Calculated properties

At the r2SCAN meta-GGA level, the Hf-Co-Al compound Hf6CoAl2 [P-62m] shows a reflectance at 450 nm of 49 %, a reflectance at 550 nm of 50 %, a reflectance at 633 nm of 48 % and a reflectance at 650 nm of 48 %.
At the r2SCAN+U level, the scandium tungsten oxide ScWO4 [Cmmm] shows a percentage lattice strain Δa/a at 1% volume dilatation of 0.34, a per cent change in b-axis length for a unit-cell volume change of 1 per cent of 0.46 and a percentage change in lattice constant c for a volume change of 1% of 0.20.
According to r2SCAN+rVV10, CaCl2(100) (Pnnm) on BeO(11-20) (P63mc), coincidence cell 2 has a work of separation W_sep of 0.307 J/m^2, a shortest film–substrate distance of 2.07 Å and an interface dipole (ID) of 1.25 eV.
According to r2SCAN meta-GGA, a dilute Sn solute in TiVMn2 [P4/mmm] (remark: it replaces Ti) has a ΔH_soln (at solute saturation) of 0.66 eV and a solute-induced volume change of 22.3 Å³ per solute atom.
According to r2SCAN meta-GGA, the CuGaSi2As4(1 1 0) surface [I-4] (remark: may be polar) has a specific surface energy of 0.81 J/m^2.
At the r2SCAN meta-GGA level, the Sc-Hf-Ta-Co compound ScHf2TaCo8 [R3m] shows a plasma frequency of 2.82 eV, a root mean square (RMS) electron velocity on the Fermi surface of 2.86 ×10⁵ m/s, a resistivity–mean free path product (ρλ) of 19.4 ×10⁻¹⁶ Ω m², a smallest intraband plasma frequency of 2.65 eV, a largest intraband plasma frequency of 2.90 eV and a figure of merit ρλ along the optimal transport axis of 18.2 ×10⁻¹⁶ Ω m².
According to HSE06 hybrid DFT, the chromium zirconium fluoride CrZrF6 [I4/mmm] has an ε_inf of 2.05, a RI of 1.43, a birefringence δ of 0.003, a reflectance R (hν < Eg) of 0.031 and an αel of 8.63 Å³ per formula unit.
At the DFT (PBEsol) level, the neutral point defect Vac_Ta (site 1 of 3) in Ta-Nb-W compound Ta5NbW6 [Immm] (24-atom cell, from the pure elements) shows an E_form of 5.09 eV.
At the r2SCAN meta-GGA level, the barium strontium ruthenium oxide BaSrRuO4 [I4mm] shows an unscreened intraband plasma energy of 2.41 eV, a lowest of the three principal unscreened plasma energies of 0.51 eV, an energy of the lowest plasmon mode of 1.25 eV, a width Δ(ħω) of the transparency band above the plasmon of 0.80 eV, a solar-weighted absorptance of an optically thick sample of 74 % and a daylight transmittance of a 10 nm film of 77 %.
According to r2SCAN meta-GGA, the Sr-Rh-Cu compound Sr3Rh3Cu8 [Immm] has an Im ε_inter at ħω = 0.5 eV of 60, an Im ε_inter at ħω = 0.75 eV of 39, an Im ε_inter at ħω = 1 eV of 29, an Im ε_inter at ħω = 1.25 eV of 26, an Im ε_inter at ħω = 1.5 eV of 24 and an Im ε_inter at ħω = 2 eV of 17.
According to r2SCAN with HSE06 band edges, the point defect Nd_Zn in chalcopyrite ZnSiAs2 (in the growth that favours it most) has an energy of formation for net charge +1 with the electron chemical potential at the VBM of 2.08 eV, an energy of formation for net charge 0 with the electron chemical potential at the VBM of 3.57 eV, an energy of formation for net charge -1 with the electron chemical potential at the VBM of 5.15 eV, an energy of formation for net charge -2 with the electron chemical potential at the VBM of 6.99 eV and an energy of formation for net charge -3 with the electron chemical potential at the VBM of 9.18 eV.
At the r2SCAN meta-GGA level, Y5HfRh6 [Immm] shows an unscreened intraband plasma energy of 4.58 eV, an energy of the lowest plasmon mode of 11.49 eV, a localized surface plasmon resonance quality factor −ε1/ε2 at 633 nm of 0.38, a solar-weighted absorptance of an optically thick sample of 42 %, a daylight transmittance of a 10 nm film of 44 % and a hyperbolic bandwidth of 0.00 eV.
According to r2SCAN meta-GGA, the strontium iridium germanide SrIrGe3 [I4mm] has an optical absorption per unit volume of a small spherical particle in water between 400 and 700 nm of 18 μm²/μm³ and an optical absorption per unit volume of a small spherical particle in water between 700 and 1350 nm of 4.3 μm²/μm³.
At the r2SCAN+rVV10 with HSE06 band edges level, Se on Zn's site in MgZnSe2 [Pmn21] (in the growth that favours it most) shows an energy of formation for net charge +2 with the electron chemical potential at the VBM of 0.63 eV, an energy of formation for net charge +1 with the electron chemical potential at the VBM of 0.90 eV, an energy of formation for net charge 0 with the electron chemical potential at the VBM of 1.59 eV, an energy of formation for net charge -1 with the electron chemical potential at the VBM of 3.48 eV and an energy of formation for net charge -2 with the electron chemical potential at the VBM of 5.46 eV.
According to r2SCAN meta-GGA, the Mo-Cr-Ru-Pt compound MoCrRuPt [Pmmm] has an unscreened intraband plasma energy of 5.89 eV, a lowest of the three principal unscreened plasma energies of 5.50 eV, an energy of the lowest plasmon mode of 12.73 eV, a localized surface plasmon resonance quality factor −ε1/ε2 at 633 nm of 0.01, a solar-weighted absorptance of an optically thick sample of 34 % and a daylight transmittance of a 10 nm film of 10 %.
According to r2SCAN+rVV10, RuGe(110) (P213) on Ca3BiN(110) (Pm-3m) has a work of separation W_sep of 1.51 J/m^2, a shortest film–substrate distance of 2.08 Å and an interface dipole (ID) of 3.42 eV.
At the PET-OMAD-S (machine-learned potential) level, Nb2V3Al [R-3m] shows a VRH shear modulus G of 58.15 GPa, a VRH Young's modulus of 155.5 GPa, a single-crystal elastic constant C11 of 229.4 GPa, a single-crystal elastic constant C12 of 149.7 GPa, a single-crystal elastic constant C13 of 100.8 GPa and a single-crystal elastic constant C33 of 272.1 GPa.
According to r2SCAN meta-GGA, the lanthanum palladium germanide La2Pd3Ge2 [C2/m] (remark: metallic, and in good metals electrons carry most of the heat) has a K/μ of 2.92, a longitudinal wave velocity of 4.08 km/s, a vt of 1.98 km/s, a Debye-averaged speed of sound of 2.22 km/s, a Debye temperature of 241 K and a κL,min of 0.59 W/m-K.
According to r2SCAN meta-GGA, HfZr2Pd [Cmcm] has a heat of formation of -0.34 eV/atom.
At the DFT (PBEsol) level, the sodium aluminum sulfide NaAlS2 [R-3m] (remark: without LO-TO splitting) shows a highest-frequency Γ mode without LO–TO splitting of 437 1/cm.
According to r2SCAN+rVV10, Hf2PS2 [R-3m] has a DOS(EF) of 0.27 per eV per atom.
According to an optimally tuned hybrid with spin-orbit coupling, matlockite-type SrClF [P4/nmm] has a computed Eg of 9.43 eV.
According to r2SCAN meta-GGA, the La-In-Ga compound La3In2Ga2 [C2/m] has a Fermi-level DOS projected onto La 5d orbitals (per eV per La atom) of 0.95, a Fermi-level DOS projected onto La 4f orbitals (per eV per La atom) of 0.064, a Fermi-level DOS projected onto In 5s orbitals (per eV per In atom) of 0.018, a Fermi-level DOS projected onto In 5p orbitals (per eV per In atom) of 0.36, a Fermi-level DOS projected onto Ga 4s orbitals (per eV per Ga atom) of 0.018 and a Fermi-level DOS projected onto Ga 4p orbitals (per eV per Ga atom) of 0.21.
At the r2SCAN+D4 level, the (310) surface of P [C2/m] shows a specific surface energy of 0.13 J/m^2.
Experimentally, La3LuSe6 (Pnnm) has a = 14.62, b = 17.574, c = 4.154 Å (single crystal, 193 K, single-crystal X-ray diffraction, on the paper's own axes). According to HSEsol, La3LuSe6 [Pnnm] has a lattice constant a of 14.572 Å, a b-axis length of 17.527 Å and a cell length c of 4.141 Å.
According to r2SCAN+rVV10, the In-Ga-Bi compound In3Ga2Bi2 [C2/m] has a Fermi-level DOS projected onto In 5s orbitals (per eV per In atom) of 0.14, a Fermi-level DOS projected onto In 5p orbitals (per eV per In atom) of 0.26, a Fermi-level DOS projected onto Ga 4s orbitals (per eV per Ga atom) of 0.093, a Fermi-level DOS projected onto Ga 4p orbitals (per eV per Ga atom) of 0.28, a Fermi-level DOS projected onto Bi 6s orbitals (per eV per Bi atom) of 0.051 and a Fermi-level DOS projected onto Bi 6p orbitals (per eV per Bi atom) of 0.39.
According to r2SCAN meta-GGA, SrPtV2O8 [P-3m1] has an electron mass m* in the basal (ab) plane of 1.9 m_e.
According to r2SCAN+rVV10, P63/mmc Cd(10-10) on Pm-3m CsPbBr3(110) has a shortest film–substrate distance of 3.10 Å.
According to MN15-L, Zn7P [Fm-3m] has a D(E) averaged from about 0.2 eV below to about 0.2 eV above EF of 0.301 states/eV per atom.
According to r2SCAN meta-GGA, CuSeO4 [P-1] has a C44 of 33.6 GPa, a C55 of 19.8 GPa, a C66 of 19.9 GPa, a C14 of -15.5 GPa, a C15 of -4.2 GPa and a C16 of 6.2 GPa.
At the r2SCAN with HSE06 band edges level, the point defect Cl_O in Pb6B10O21 [P-1] (site 2i at 0.45 0.78 0.47) (remark: further charges may be stable) shows a charge-state transition level (0/+) referenced to the VBM of 3.16 eV and a charge-state transition level (0/+) under the CBM of 1.20 eV.
At the r2SCAN meta-GGA level, Ti4Sn2CN [P-3m1] shows a C11 of 250 GPa, a C12 of 82.6 GPa, a C13 of 85.2 GPa, a C33 of 283 GPa, a C44 of 96.4 GPa and a C14 of 0.8 GPa.